DFT results

Crystal	Space group	System	Functional	Remark	Result	measured
K2CaCuCl5	Cmc2_1	-	r2SCAN+rVV10	-	average volume per atom 25.1 A^3/atom	-
Ca3Rh4Sn4	I-43m	119Sn Mössbauer spectrum	r²SCAN	-	Sn Mössbauer isomer shift with respect to CaSnO3 or SnO2 1.78 mm/s; QS(Sn) 1.67 mm/s; electric field gradient Vzz at Sn -20.2 ×10²¹ V/m²; asymmetry parameter of the electric field gradient at Sn 0.00	-
SrRhZn	P-6m2	-	GGA-PBEsol	-	direction-averaged resistivity scaling figure of merit (ρ0λ) 17.56 10⁻¹⁶ Ω m²; basal-plane ρλ 13.99 10⁻¹⁶ Ω m²; product of resistivity and electron mean free path along the c direction 35.76 10⁻¹⁶ Ω m²; Poisson's ratio from the Hill-averaged bulk and shear moduli 0.326; polycrystalline longitudinal sound velocity 3.926 km s⁻¹; aggregate shear-wave velocity VS 1.997 km s⁻¹	-
CoS2	Pa-3	-	revPBE+D3	-	net spin moment 0.32 μ_B/atom	saturation moment per atom = 0.3 μB (cubic pyrite)
LiAgZn2F8	Cmmm	-	r2SCAN shifted to the HSE06 gap	-	long-wavelength refractive index 1.77; electronic dielectric constant 3.12; refractive index at 589 nm 1.90; long-wavelength refractive-index anisotropy 0.471; birefringence Δn at 589 nm 0.667; photon energy at which the direct absorption coefficient reaches 1 μm⁻¹ 2.31 eV	-
ZrRuZn2	Pmmn	-	r²SCAN	-	Re(ε) at 633 nm 4.1; dielectric loss factor ε″ at 633 nm wavelength 27	-
Ir3B2	Fdd2	-	HSE06	doubtful: it includes the strain energy of another functional's geometry	enthalpy of formation -0.26 eV/atom	-
Sr2NiIn2Sn4	I4/mmm	-	r²SCAN	-	lightness (L*) 86; colour parameter a* 1; CIELAB b* 4; chroma in the CIE L*a*b* colour space 4	-
Os4FeGa5	P4/mmm	-1.6% biaxial strain in the (110) plane	GGA-PBEsol	-	average volume per atom 13.1 A^3/atom	-
BaSr2MgSi2O8	P-3m1	V_{Mg} defect, at the chemical potential limit most favorable to the defect	r2SCAN with HSE06 band edges	-	charge-state +2 formation energy (EF at the VB maximum) 2.99 eV; charge-state -1 formation energy (EF at the VB maximum) 5.01 eV; charge-state -2 formation energy (EF at the VB maximum) 6.33 eV	-
ScInF4	C2/c	holes	r2SCAN with spin–orbit coupling	-	maximum PF/τ at 300 K 7.3 ×10¹⁰ W/(m K² s); maximum PF/τ at 600 K 17 ×10¹⁰ W/(m K² s); maximum PF/τ at 900 K 25 ×10¹⁰ W/(m K² s)	-
La4SbTe2Se	P2/m	-	r2SCAN+rVV10	-	electronic density of states N(EF) with SO coupling 0.50 per eV per atom	-
Ti5CuSb3	P6_3/mcm	-	r²SCAN	-	unscreened free-electron (Drude) plasma energy 2.57 eV; lowest unscreened intraband plasma energy over electric-field directions 2.13 eV; lowest-energy plasmon 17.79 eV; quasi-static Q_LSPR (−ε1/ε2) at 633 nm 0.07; total solar absorptance of an opaque surface 47 %; light transmittance τv of a 10 nm layer 30 %	-
Hf2TiTe6	P-3m1	-	PBEsol+DMFT	-	long-time d-shell moment in the paramagnet (maximum over sites) 0.116 μ_B; largest instantaneous d-shell magnetic moment 1.519 μ_B; mass enhancement factor 1.089	-
Ti7Ru	I4/mmm	-	LDA (VWN)	-	calculated bandgap 0.00 eV	-
Ti6PdIn	Pm-3	-	r²SCAN	metallic, and in good metals electrons carry most of the heat	Wiedemann–Franz electronic thermal conductivity at 300 K 11 W m-1 K-1; K/G 2.16; longitudinal speed of sound 5.56 km s⁻¹; transverse sound velocity 2.98 km s⁻¹; average sound speed v_avg 3.33 km s⁻¹; Debye temperature (ΘD) 385 K; lower limit of lattice thermal conductivity 0.97 W m-1 K-1	-
zinc iodate	P2_1	-	r²SCAN	-	shear elastic modulus 19.8 GPa; Young's modulus 50.3 GPa; Poisson's ratio 0.27; density 5.15 g/cc; bulk modulus B 28.1 GPa; A^U 2.2	bulk modulus = 21.6 GPa (powder, high-pressure X-ray diffraction); Zn(IO3)2 (phase not stated): density = 5.063 g/cm³ (278 K)
AgAu2	P-3m1	-	r²SCAN	-	ε2^inter(0.5 eV) 43; ε2^inter(0.75 eV) 34; ε2^inter(1 eV) 15; ε2^inter(1.25 eV) 6.0; ε2^inter(1.5 eV) 3.3; ε2^inter(2 eV) 2.4	-
Zr2TiPt3GeSi2	Imm2	-	PBEsol+DMFT	-	calculated bandgap 1.19 eV	-
KAuS5	Ibam	K vacancy, site 4d at 0.5 0 0, in the growth that favours it most	r2SCAN with HSE06 band edges	further charges may be stable	midgap formation energy 0.61 eV	-
C9H11NO6S	P-1	-	r2SCAN+rVV10	-	stiffness coefficient c11 28.7 GPa; stiffness coefficient c12 8.0 GPa; stiffness coefficient c13 9.2 GPa; stiffness coefficient c22 23.2 GPa; stiffness coefficient c23 17.4 GPa; stiffness coefficient c33 38.5 GPa	-
ThNi2H2	P6/mmm	-	PBEsol with spin–orbit coupling	-	Fermi velocity vF (rms) 0.49 ×10⁶ m/s; logarithmic average phonon frequency ω_log 17 meV; coupling-weighted RMS phonon energy 51 meV; product λ⟨ω²⟩ of electron-phonon coupling strength and mean-square phonon energy 1200 meV²; phonon energy at 50% of the integrated e-ph coupling strength λ 12 meV; high-energy cut-off of the phonon spectrum 130 meV	-
MnGa2Br6Cl2	C2/m	-	r2SCAN+U+rVV10	-	max. atomic-sphere spin moment ms 4.51 μ_B	-
Sr2ScGaO5	Ima2	-	r²SCAN	-	hydrostatic pressure coefficient of the energy gap 21.1 meV/GPa; calculated band gap volume deformation potential -2.58 eV; calculated hydrostatic deformation potential of the lowest direct gap (dE/d ln V) -2.59 eV; bulk modulus B 122 GPa	-
C14H11ClN2O	P-1	-	r2SCAN+rVV10	-	electron band mass 5.10 m_0	-
BaSrMgAs2	Cmc2_1	holes	HSE06 with spin–orbit coupling	-	thermopower S with 1e+18 carriers/cm³ at 900 K 647 uV/K; thermopower S with 1e+19 carriers/cm³ at 900 K 450 uV/K; thermopower S with 1e+20 carriers/cm³ at 900 K 261 uV/K; thermopower S with 1e+21 carriers/cm³ at 900 K 105 uV/K	-
MgTi0.5Cr1.5O4	C2/m	random alloy	r2SCAN+U	-	average nearest-neighbor distance d(Ti–O) 2.06 Å; average nearest-neighbor distance d(Cr–O) 2.00 Å	-
AlTi2O5	Cmcm	-	G₀W₀@HSE06	-	minimum direct quasiparticle gap within a single spin channel (G_0W_0, HSE06 starting point) 1.01 eV; CBM spin splitting ΔE_CBM (G₀W₀/HSE06) 0.28 eV; valence band edge spin splitting (HSE06+G0W0) 4.19 eV	-
Cs2LiNpCl6	Fm-3m	-	r2SCAN+U	-	μ_0M_s 0.15 T	-
potassium pentafluorobismuthate(III)	Pnma	-	r²SCAN	-	energy above the convex hull 0.0 meV/atom; cohesive energy of the solid 3.89 eV/atom; density 4.56 g/cc; formation energy with SOC -2.770 eV/atom	-
Sc5Mo2	I4/mmm	-	r²SCAN	-	density of states at the Fermi level 0.63 per eV per atom	-
AsSBr	P2_1/c	-	r2SCAN+rVV10	-	electron effective mass along the b axis 0.70 m_0; electron effective mass me* at 4° from a 0.81 m_0; electron effective mass at 4° from the normal to the ab plane 1.3 m_0	-